Simulation summary

CaO4Sr3 in Cmmm, no. 65, N-for-O substitution, Wyckoff site 4h, x = 0.26, y = 0, z = 0.5, growth conditions giving the lowest defect formation energy; r²SCAN with HSE06 band edges; defect formation energy at the valence band maximum (q = -1): 3.45 eV
O8RbS2Y in P-3, no. 147; r2SCAN meta-GGA; electric field gradient (EFG) Vzz at sulfur nuclei: -3.22 ×10²¹ V/m²; S quadrupolar asymmetry parameter ηQ: 0.00; magnitude of e²qQ/h at the S site: 5.40 MHz; highest S NQR frequency: 2.70 MHz
crystalline IrMo on amorphous HfO2 with 4.5 O/nm² between them; r2SCAN meta-GGA (remark: a learned potential made the glass; this method failed its lab check); metal gate effective work function: 4.854 eV
La3ScS6 in P3m1; HSE06 hybrid DFT; E_form: -2.21 eV atom⁻¹
FeTe2V in P21/c, no. 14; HSE06 hybrid DFT; theoretical min. direct gap: 0.55 eV
KCdPS4 in P21/m; r²SCAN+rVV10; convex hull distance ΔE_hull: 7 meV atom⁻¹; E_coh per atom: 3.37 eV atom⁻¹; volumetric mass density: 3.13 g/cm³
Ba2O8Si3 in P21/c, no. 14, P-for-Si substitution, site 4e, (x, y, z) = (0.15, 0.18, 0.39), μ limit with the lowest defect E_form; r²SCAN with HSE06 band edges (remark: further charges may be stable); midgap formation energy: 0.15 eV
AlAs6In5 (10-10) surface in P31m, no. 157, 6.4-Å-thick slab; HSE06 hybrid DFT; theoretical lowest direct band-gap energy E_dir: 1.847 eV
Ag2O3 in Fdd2, no. 43, uniaxial strain ε = +3% along [001]; DFT (PBEsol); lowest zone-center optical phonon frequency (negative if imaginary): 105.5 cm-1
amorphous Zn0.42Ga0.3Sn0.14W0.14Ox; r²SCAN+rVV10 (remark: a learned potential made the glass); high-frequency dielectric constant: 3.88; εs: 14.6
F-43m BeSe(110) on R-3c Ga2O3(01-12); r²SCAN+rVV10 with HSE06 band edges; valence-band edge of BeSe above that of Ga2O3: 3.43 eV; conduction-band edge of BeSe above that of Ga2O3: 2.13 eV
Au4InMgSc2 in R-3m, no. 166; r2SCAN meta-GGA; unscreened plasma energy of the conduction electrons: 4.76 eV; lowest principal unscreened plasma frequency: 4.63 eV; lowest-energy plasmon: 11.35 eV; LSPR quality factor −ε′/ε″ (λ = 633 nm): 0.59; solar energy absorption of an opaque layer: 34 %; light transmittance τv of a 10 nm layer: 39 %
film of monoclinic CuAl(11-2) on hexagonal WS2(0001); r²SCAN+rVV10 (remark: this method failed a lab check: work of separation); work of separation: 0.57 J m-2
AgGaGeSe4 in I-4, no. 82, uniaxial strain ε = -1.2% along [100]; HSE06 hybrid DFT; average volume per atom: 25.7 Å3/atom
Au3AlSbBi in P21/m; MACE-MPA-0 (machine-learned potential); K0: 52 GPa
AsCCr3 in Cmcm, no. 63; r2SCAN meta-GGA; electric field gradient (EFG) Vzz at carbon nuclei: -1.32 ×10²¹ V/m²; C quadrupolar asymmetry parameter ηQ: 0.10; electric field gradient (EFG) Vzz at arsenic nuclei: -2.07 ×10²¹ V/m²; As quadrupolar asymmetry parameter ηQ: 0.90; magnitude of e²qQ/h at the As site: 15.6 MHz; highest As NQR frequency: 8.78 MHz
Al6CaEu2Ge6 in P-31m, no. 162; MACE-MPA-0 (machine-learned potential); average volume per atom: 22.2 Å3/atom
amorphous Si54Al46 oxynitride with 41% N; r²SCAN+rVV10 (remark: a learned potential made the glass); gravimetric density: 2.918 g/cm³; Young's modulus of elasticity: 170.356 GPa; mean coordination of the cations: 4.115; mean nearest-neighbour bond distance: 1.758 Å; ΔE_form: -2.221 eV atom⁻¹
Al0.8125Ga0.1875As0.3125P0.6875–ZnSe heterointerface on Ge(110); HSE06 + spin-orbit coupling; valence-band edge of Al0.8125Ga0.1875As0.3125P0.6875 above that of ZnSe: 0.406 eV; theoretical energy gap of Al0.8125Ga0.1875As0.3125P0.6875: 1.98 eV; theoretical energy gap of ZnSe: 2.32 eV
CrFeMgO4 (001) surface in Imma, no. 74, half a plane of Mg termination above 2 O, from the bulk band edges; r²SCAN+U; surface ionization energy: 5.01 eV
LuHAt2 in P63/mmc, at 2 GPa; rVV10; lowest zone-center optical phonon frequency (negative if imaginary): 16.74 cm-1
CN2Ti2V in Imm2, no. 44; HSE03; DOS near EF (about ±0.2 eV): 0.342 states/eV per atom
Cu2MgS2Se2Si in Fmm2, no. 42; r2SCAN meta-GGA; max. longitudinal piezo coefficient e: 0.32 C/m2; maximum d33 over all directions: 4.1 pC/N; max. piezo charge constant d (shear mode): 6.6 pC/N; magnitude of the piezoelectric charge constant under hydrostatic pressure: 1.7 pC/N; maximum longitudinal piezoelectric voltage coefficient: 51.2 mV m/N; maximum piezoelectric coupling k² for the thickness mode: 1.1 %
In5SrY4 (110) surface in P4/mmm, no. 123, 5.3-Å-thick slab; r2SCAN meta-GGA; average nearest-neighbor distance ⟨dNN⟩: 3.236 Å; geometric slab thickness excluding atomic radii: 3.237 Å; shortest nearest-neighbor distance: 3.162 Å
cassiterite (O2Sn), N-for-O substitution; HSE06 hybrid DFT (remark: N_O(+5) can rearrange into a lower defect; N_O(+5) may not be converged; the host may rearrange around N_O(+5)); net magnetic moment of the defect with charge +5: 0 μ_B
BaBiNbO6 in P-31c, no. 163; r²SCAN + spin-orbit coupling; r²SCAN bandgap including SOC: 1.98 eV
Cu6SnWS8 in F-43m, Mg on Cu's site; HSE06 hybrid DFT (remark: further charges may be stable); (+/0) donor level above the valence band: 1.09 eV; (+/0) donor level below the conduction band: 0.51 eV
film of fcc Cu(110) on SiC(110) [F-43m]; r²SCAN+rVV10 (remark: this method failed a lab check: work of separation); work of separation: 2.79 J m-2
GeRh3Sr2 in R-3m, no. 166; r2SCAN meta-GGA; average volume per atom: 19.0 Å3/atom
AuNiSi2 in P-3m1, no. 164; r2SCAN meta-GGA; unscreened plasma energy of the conduction electrons: 6.20 eV; lowest principal unscreened plasma frequency: 4.26 eV; lowest-energy plasmon: 18.45 eV; LSPR quality factor −ε′/ε″ (λ = 633 nm): 0.24; solar energy absorption of an opaque layer: 38 %; light transmittance τv of a 10 nm layer: 31 %
cubic ScAs(100) on tetragonal WO3(001); r²SCAN+rVV10 with HSE06 band edges (remark: this method failed a lab check: a barrier's change between two metals on one substrate); n-type SBH: -0.343 eV; p-type SBH: 2.01 eV
rock-salt OZn in Fm-3m, no. 225, uniaxial strain ε = -1% along [001]; AM05; average volume per atom: 9.6 Å3/atom [measured: unstrained OZn (P63mc): volume 11.90 Å³/atom (293 K, diffraction)]